Calculated properties

With AM05, we obtain for trigonal ScCu2GaO4 (#164) (at p = 4 GPa) a volume of 11.5 Å^3/atom.
With r²SCAN, we obtain for monoclinic La3RhPd (#14) a volume of 28.5 Å^3/atom.
Calculations on tetragonal SrNa2SiTe4 (#121) with PBEsol yield a volume of 32.9 Å^3/atom.
Calculations on triclinic C3H11N11O3 (#2) with r²SCAN+rVV10 yield a volume of 8.9 Å^3/atom. As measured, it has a volume of 9.64 Å³/atom (296 K, diffraction).
Calculations on tetragonal MoRh6Al (#123) with r²SCAN yield a volume of 13.8 Å^3/atom.
Calculations on tetragonal ThNiSi (#109) with r²SCAN yield a volume of 19.4 Å^3/atom.
Calculations on monoclinic La4PdCu3 (#6) with r²SCAN yield a volume of 25.0 Å^3/atom.
With PBEsol, we obtain for InTe (Pm-3m) (at 1.5 GPa) a volume of 26.4 Å^3/atom. Experimentally, InTe (Fm-3m) at ambient pressure has a volume of 29.22 Å³/atom (diffraction).
With r²SCAN, we obtain for NaEuRhH6 (F-43m) a volume of 10.9 Å^3/atom.
With r²SCAN, we obtain for cubic HfPtCuIn (#216) a volume of 17.0 Å^3/atom.
Calculations on tetragonal MgZn4Se2Te3 (#119) (+1.2% uniaxial strain parallel to [001]) with PBEsol yield a volume of 26.5 Å^3/atom.
Calculations on hexagonal Mg3Y3AgSi2 (#189) with PET-OMat-S (machine-learned potential) yield a volume of 22.0 Å^3/atom.
With r²SCANh, we obtain for monoclinic Zn15SnSi16As16P16 (#5) (treated as non-magnetic) a volume of 20.3 Å^3/atom.
With r²SCAN, we obtain for Mg4ScNb3N8 (R-3m) a volume of 10.5 Å^3/atom.
With r²SCAN+rVV10, we obtain for Bi3GaSe6 (P21/m) a volume of 28.8 Å^3/atom.
Calculations on rhombohedral In2B3P2Sb3 (#160) with PBEsol yield a volume of 20.6 Å^3/atom.
With r²SCAN+rVV10, we obtain for monoclinic RbLiCaI4 (#11) a volume of 38.4 Å^3/atom.
Calculations on trigonal TaWMo2S8 (#156) with rVV10 yield a volume of 18.9 Å^3/atom.
With r²SCAN, we obtain for Ti2V3C5 (R-3m) a volume of 9.3 Å^3/atom.
Calculations on rhombohedral Pb2AcPaSe6 (#146) with r²SCAN+rVV10 yield a volume of 32.6 Å^3/atom.
Calculations on orthorhombic Re2C (#60) with r²SCAN yield a volume of 11.8 Å^3/atom.
With r²SCAN+rVV10, we obtain for monoclinic AgCd5Cl12 (#12) a volume of 24.5 Å^3/atom.
With MS0, we obtain for monoclinic In3GaAl2Sb5P (#8) a volume of 30.4 Å^3/atom.
With r²SCAN, we obtain for monoclinic BaPbAl4O8 (#4) a volume of 14.5 Å^3/atom.